DFT results

2H delafossite AgAlO2, at 8 GPa; HSE06@PBE (remark: doubtful: the step to a band edge, which was taken from another method's bands, may not hold here); calculated smallest direct gap 4.011 eV
KF (space group Fm-3m), (001) facet, 10.6 Å film; DFT-PBEsol; calculated smallest direct gap 5.288 eV [observed: bulk KF (Fm-3m): band gap = 10.5 eV]
AlBPSb (space group P3m1); GW (G0W0@PBE); calculated smallest direct gap 1.842 eV
ordered Ge0.25Si0.75 (space group P3m1); PBEsol+SOC; calculated smallest direct gap 0.587 eV
ordered Sc0.25Ga0.25Al0.5N (space group R3m); DFT-PBEsol; calculated smallest direct gap 2.269 eV
tetragonal SrC2, +2% uniaxial strain along [110]; PBE0@PBE; calculated smallest direct gap 4.509 eV
spinel MgGa2O4; HSE06@PBE; calculated smallest direct gap 5.004 eV
rock-salt CsF, -3% biaxial strain in the (001) plane; GW (G0W0@PBEsol); calculated smallest direct gap 8.469 eV
rock-salt LiH, at 5 GPa; DFT-PBEsol; calculated smallest direct gap 2.614 eV
BeSO4 (space group I-4); HSE06@PBE; calculated smallest direct gap 9.238 eV
zinc-blende ZnO, +4.5% biaxial strain in the (111) plane; GW (G0W0@PBE); calculated smallest direct gap 1.437 eV [observed: unstrained ZnO (zinc blende, F-43m): band gap = 3.27 eV]
3C-SiC (space group F-43m); DFT-PBEsol; calculated smallest direct gap 4.459 eV [observed: smallest direct gap = 6.0 eV (3C, 298 K)]
Cu2O (space group Pn-3m), +1% biaxial strain in the (001) plane; DFT (LDA); calculated smallest direct gap 0.532 eV [observed: unstrained Cu2O (Pn-3m): band gap = 2.2 eV (direct)]
ZnSiSe3 (space group Cm), at 2 GPa; HSE06@PBE; calculated smallest direct gap 1.195 eV
galena (PbS), +3% biaxial strain in the (001) plane; DFT (r2SCAN); calculated smallest direct gap 0.838 eV [observed: unstrained PbS (rocksalt, Fm-3m): smallest direct gap = 0.41 eV (300 K, direct)]
low cristobalite (SiO2), (100) facet, 7.6 Å film; PBE0@PBE; calculated smallest direct gap 8.284 eV [observed: bulk SiO2 (P42/mnm): optical gap = 8.75 eV (single crystal, 290 K, optical absorption threshold)]
AlGaMgO4 (space group R3m); HSEsol; calculated smallest direct gap 4.352 eV
CuAlO2 (space group Pna21), +2% biaxial strain in the (010) plane; DFT-PBEsol; calculated smallest direct gap 0.638 eV
InSb (space group P63mc), on the lattice of GaSb; PBE0; calculated smallest direct gap 1.704 eV [observed: unstrained InSb (ZnS type, F-43m): band gap = 0.17 eV (298 K)]
B2AsSb (space group P-4m2); DFT-PBE; calculated smallest direct gap 0.926 eV
TiSiO4 (space group F-43m); GW (G0W0@PBE); calculated smallest direct gap 7.151 eV
ordered Sn0.5Ge0.5O2 (space group I-4m2), -4.5% biaxial strain in the (100) plane; PW91; calculated smallest direct gap 2.514 eV
ordered Ba0.5Sr0.5TiO3 (space group Fm-3m), +1.12% shear strain between [001] and [110]; HSE03; calculated smallest direct gap 2.873 eV [observed: Ba0.5Sr0.5TiO3 (alloy, Pm-3m): smallest direct gap = 3.96 eV (film, optical transmittance)]
cristobalite-type BAsO4 (space group I-4), at 2.5 GPa; HSE06+D3(BJ); calculated smallest direct gap 6.779 eV
GeSiO4 (space group P63mc); revPBE+D3(BJ); calculated smallest direct gap 4.050 eV
ordered Hf0.5Zr0.5SiO4 (space group I-4m2); DFT-PBEsol; calculated smallest direct gap 4.865 eV
ordered PbS0.2Se0.8 (space group I4/mmm); PW91; calculated smallest direct gap 0.344 eV
cubic antiperovskite Ca3NSb; HSE03; calculated smallest direct gap 0.928 eV
K6Si2O7 (space group P21/c), +4.5% biaxial strain in the (100) plane; HSE03; calculated smallest direct gap 4.691 eV
K3IO (space group Pm-3m); HSE06@PBE; calculated smallest direct gap 2.590 eV
2H-CuInO2 (space group P63/mmc), +1.6% biaxial strain in the (11-20) plane, other dimensions held; DFT-PBEsol; calculated smallest direct gap 0.513 eV
Ca3PCl3 perovskite; GW (G0W0@PBEsol); calculated smallest direct gap 3.378 eV